| Compound | Space group | experiment | Method | Remark | Result |
|---|---|---|---|---|---|
| C7H8O | P21 | - | HSE06 hybrid DFT | - | calculated least direct gap 5.33 eV; calculated band gap with spin-orbit coupling 4.88 eV |
| Ag1 H4 Li3 | Pmn21 | - | HSE06 hybrid DFT | - | calculated least direct gap 3.73 eV; calculated band gap with spin-orbit coupling 3.55 eV |
| Ag1 Cl5 In1 | C2/c | - | HSE06 hybrid DFT | - | calculated least direct gap 1.63 eV |
| S1 Si1 Te1 | P21/c | - | HSE06 hybrid DFT | - | calculated least direct gap 2.75 eV |
| Ga2O3 | P-3m1 | Ga2O3 (β, C2/m): smallest direct gap 4.9 eV (ARPES) | HSE06 hybrid DFT | - | calculated least direct gap 2.37 eV |
| C2H4BrN3 | P21/c | - | HSE06 hybrid DFT | - | calculated least direct gap 5.30 eV; calculated band gap with spin-orbit coupling 5.20 eV |
| Bi1 O9 Sb3 | P21/m | - | HSE06 hybrid DFT | - | calculated least direct gap 3.76 eV; calculated band gap with spin-orbit coupling 3.62 eV; calculated least direct gap with spin-orbit coupling 3.66 eV |
| orthorhombic bismuth tantalate | - | BiTaO4 (P-1): band gap 2.77 eV (powder, UV-visible diffuse reflectance) | HSE06 hybrid DFT | - | calculated least direct gap 4.49 eV |
| Bi1 S3 Sb1 | C2/m | - | HSE06 hybrid DFT | - | calculated least direct gap 1.43 eV; calculated band gap with spin-orbit coupling 1.10 eV; calculated least direct gap with spin-orbit coupling 1.16 eV |
| C14H12ClN3OS | P-1 | - | HSE06 hybrid DFT | - | calculated least direct gap 3.39 eV; calculated band gap with spin-orbit coupling 3.34 eV |
| Cl1 Mo1 O4 Tb1 | C2/m | - | HSE06 hybrid DFT | 4f levels left out | calculated least direct gap 4.35 eV; calculated band gap with spin-orbit coupling 3.97 eV |
| LaWBO6 | P21 | - | HSE06 hybrid DFT | - | calculated least direct gap 5.74 eV; calculated band gap with spin-orbit coupling 5.38 eV |